Calculated properties

| crystal | symmetry | system | theory | remark | atomic volume [Å³/atom] | experiment |
|---|---|---|---|---|---|---|
| rhombohedral Al4Ag | R-3m, #166 | -1.2% strain applied along the [1-100] axis | GGA-PBEsol | - | 16.2 | - |
| tetragonal MoCdSbO6 | P4_2nm, #102 | - | r2SCAN+U | - | 12.2 | - |
| trigonal MnScCsI6 | P312, #149 | -1.5% biaxial strain parallel to (0001) | GGA-PBEsol | - | 44.4 | - |
| tetragonal Ag2EuBaTe2F2 | P4mm, #99 | - | r2SCAN meta-GGA | - | 23.7 | - |
| cubic ordered CsCd0.5Zn0.5F3 | Fm-3m, #225 | - | CAM-B3LYP | - | 16.5 | - |
| MnCo4Te6 | R-3 | -3% biaxial strain in the (0001) plane | r2SCAN meta-GGA | not the ground state; doubtful | 20.1 | - |
| Yb4Ge3O9F6 | Cmcm | - | r2SCAN meta-GGA | - | 12.6 | volume = 12.70 Å³/atom (diffraction) |
| monoclinic SnNi6Sr2 | C2/m, #12 | +1% strain applied along the [100] axis | GGA-PBEsol | - | 16.3 | - |
| tetragonal InPd12Mn3 | P4/mmm, #123 | - | r2SCAN meta-GGA | - | 15.1 | - |
| rhombohedral CdAgCuAuSc4 | R3m, #160 | periodic 1/1 multilayer | SevenNet-0 (machine-learned potential) | - | 20.0 | - |
| orthorhombic Pb2NiBa | Cmcm, #63 | +1% strain applied along the [100] axis | HSE03 | - | 28.4 | - |
| orthorhombic ordered Mg0.125Hg0.125Zn0.75S0.5Se0.5 | Fmm2, #42 | - | PET-OMat-S (machine-learned potential) | - | 23.0 | - |